Calculated properties

When intermetallic TaV5W2 (space group I4/mmm) is calculated with r2SCAN, the density is 11.52 g/cm³, the mean distance to the nearest neighbour is 2.659 Å, the lattice constant a is 6.146 Å, the lattice constant c is 6.132 Å and the mean distance from the Ta site to its 8 nearest neighbours is 2.659 Å.

We ran r²SCAN+rVV10 on the sodium scandium indium iodide Na2ScInI6 (space group R3) and found that its mean Bader basin volume (Na) is 10.1 Å³, its mean Bader basin volume (Sc) is 11.6 Å³, its mean Bader basin volume (In) is 31.4 Å³ and its mean Bader basin volume (I) is 52.3 Å³.

When holes in Cs2LiAsO4 (space group Cmc21) is calculated with HSE06 + spin-orbit coupling (remark: The holes are so heavy that they may hop rather than move in bands, which the calculation assumes), the Seebeck coefficient at 900 K (doping 1e+18 per cm³) is 864 μV/K, the Seebeck coefficient at 900 K (doping 1e+19 per cm³) is 666 μV/K, the Seebeck coefficient at 900 K (doping 1e+20 per cm³) is 467 μV/K and the Seebeck coefficient at 900 K (doping 1e+21 per cm³) is 270 μV/K.

We ran r²SCAN and r²SCAN+rVV10 on CdCN3H6Br3 (space group C2/c) and found that its electronic permittivity is 3.08, its refractive index is 1.76, its birefringence is 0.128, its reflectance below the gap is 0.075, its electronic polarisability is 20.4 Å³ per formula unit and its highest polar longitudinal frequency is 3650 cm-1.

We ran r2SCAN on Ti3Cr3Si5 (space group C2/m) and found that its states at the Fermi level per eV per atom of its element (Ti 3d) is 0.74, its states at the Fermi level per eV per atom of its element (Cr 3d) is 0.95 and its states at the Fermi level per eV per atom of its element (Si 3p) is 0.088.

We ran r²SCAN+rVV10 on amorphous SiO2-CaO (39 mol% CaO, balance SiO2) (remark: a learned potential made the glass) and found that its density is 2.72 g/cm³.

We ran r²SCAN+U on the copper oxide Cu2O (space group Pn-3m) (spin-unpolarized) and found that its formation energy is -0.54 eV/atom. As measured, Cu2O (cubic, Pn-3m) has a formation enthalpy of -168.6 kJ/mol.

We ran LDA on intermetallic Ru7Co (space group Fm-3m) (-0.8% equibiaxial strain in (001)) and found that its calculated band gap is 0.00 eV.

We ran r2SCAN on Ca(N3)2 (space group Fddd) and found that its volume is 13.2 Å³/atom.

We ran r2SCAN on intermetallic InGa2Sn4 (space group Cmmm) and found that its plasma frequency is 7.55 eV, its rms Fermi velocity is 10.8 ×10⁵ m/s, its resistivity times mean free path is 9.98 ×10⁻¹⁶ Ω m², its lowest plasma frequency is 6.62 eV, its highest plasma frequency is 8.03 eV and its resistivity times mean free path along best axis is 8.92 ×10⁻¹⁶ Ω m².

We ran r2SCAN on intermetallic CeIr3 (space group R-3m) and found that its colour CIELAB (L*) is 84, its colour CIELAB (a*) is 1, its colour CIELAB (b*) is 4 and its colour CIELAB (C*) is 4.

We ran r²SCAN + spin-orbit coupling on hole carriers in α-ErLiO2 and found that its Seebeck coefficient at 900 K (doping 1e+18 per cm³) is 828 μV/K, its Seebeck coefficient at 900 K (doping 1e+19 per cm³) is 630 μV/K, its Seebeck coefficient at 900 K (doping 1e+20 per cm³) is 431 μV/K and its Seebeck coefficient at 900 K (doping 1e+21 per cm³) is 233 μV/K.

When the manganese tin chloride Mn5SnCl12 (space group C2/m) is calculated with r²SCAN+U+rVV10 (remark: the magnetic order is undecided), the net magnetic moment is 0.28 μB/atom.

We ran r²SCAN with HSE06 band edges on TiSi3 on amorphous HfO2 (remark: a learned potential made the glass; doubtful) and found that its hole barrier is 4.048 eV.

We ran r²SCAN+rVV10 with HSE06 band edges on In4Sn3O12(01-1) [P-1] deposited on MgF2(110) [P42/mnm] and found that its valence offset (film less substrate) is 2.57 eV and its conduction offset (film less substrate) is -4.28 eV.

We ran LDA on the (001) face of hafnium niobium boride HfNbB2 (space group Amm2) and found that its surface energy is 2.76 J/m2.

We ran PBEsol on the lanthanum rhodium bismuth oxide LaRhBiO6 (space group P312) and found that its lowest optical phonon at the zone centre (negative if imaginary) is 94.89 cm⁻¹.

We ran HSE06 on the sodium hafnium antimonide Na8HfSb4 (space group Fd-3m) and found that its calculated least direct gap is 1.93 eV, its calculated band gap with spin-orbit coupling is 1.72 eV and its calculated least direct gap with spin-orbit coupling is 1.72 eV.

When a Nb atom occupying a W lattice site (Nb_W) in tungsten molybdenum selenide WMoSe4 (space group Cmm2) is calculated with r²SCAN+rVV10 with HSE06 band edges, the transition level above valence band (0/-1) is 0.10 eV and the transition level below conduction band (0/-1) is 1.40 eV.

When intermetallic Nb13Pt3 (space group Amm2) is calculated with r2SCAN, the plasma frequency is 3.88 eV, the rms Fermi velocity is 3.40 ×10⁵ m/s, the resistivity times mean free path is 12.5 ×10⁻¹⁶ Ω m², the lowest plasma frequency is 3.57 eV, the highest plasma frequency is 4.07 eV and the resistivity times mean free path along best axis is 11.3 ×10⁻¹⁶ Ω m².

We ran r²SCAN+rVV10 on Cs5P5Se12 (space group P-4) and found that its mean Bader basin volume (Cs) is 38.3 Å³, its mean Bader basin volume (P) is 15.1 Å³ and its mean Bader basin volume (Se) is 36.6 Å³.

When intermetallic Sc2IrCuIn4 (space group Amm2) is calculated with r2SCAN, the elastic constant (C11) is 122 GPa, the elastic constant (C12) is 103 GPa, the elastic constant (C13) is 69.5 GPa, the elastic constant (C22) is 138 GPa, the elastic constant (C23) is 71.5 GPa and the elastic constant (C33) is 157 GPa.

We ran HSE06+D3 on Zr3S2Se4 (space group R3) (+2% uniaxial deformation along [0001], cell otherwise fixed) (remark: without LO-TO splitting) and found that its highest zone-center phonon frequency is 313 cm-1.

We ran r²SCAN+D3(BJ) on I substituting for Te (site 2 of 2) in mitrofanovite Pt3Te4 (space group R-3m) (1 in 16) and found that its density of states within about 0.4 eV of the Fermi level is 0.324 states/eV per atom.

We ran TASK on AlGa4P4Sb (space group Imm2) (-1% equibiaxial strain in (001)) and found that its calculated smallest direct gap is 1.530 eV.

When the zinc gallium aluminum telluride ZnGaAlTe4 (space group I-4) is calculated with r²SCAN+rVV10 (remark: without LO-TO splitting), the highest zone-center phonon frequency is 324 cm-1.

We ran r2SCAN on the cadmium zinc selenide CdZn3Se4 (space group Pmm2) and found that its calculated widest gap near the Fermi level is 1.534 eV and its calculated gap between filled and empty levels is 1.534 eV. As measured, CdZn3Se4 (alloy, F-43m) has a band gap of 2.46 eV (film, 15 K, photoluminescence).

We ran r²SCAN+rVV10 on KRbGeSe2S (space group C2/m) and found that its mean Bader basin volume (Rb) is 29.3 Å³, its mean Bader basin volume (K) is 22.1 Å³, its mean Bader basin volume (Ge) is 15.1 Å³, its mean Bader basin volume (Se) is 40.0 Å³ and its mean Bader basin volume (S) is 38.1 Å³.

We ran r2SCAN on intermetallic CaMg6Cu6 (space group Immm) and found that its volume is 16.7 Å³/atom.

We ran r2SCAN on intermetallic ScRh3Ga2 (space group Cmmm) and found that its mean interband ε2 from 800 to 2500 nm is 26.

When Si4SO10 (space group C2) is calculated with r²SCAN+rVV10, the bulk modulus is 44 GPa.

We ran r2SCAN on a neutral missing O atom (v_O) in Si5As6O25 (space group P-1) (O-rich limit) and found that its formation energy is 1.43 eV.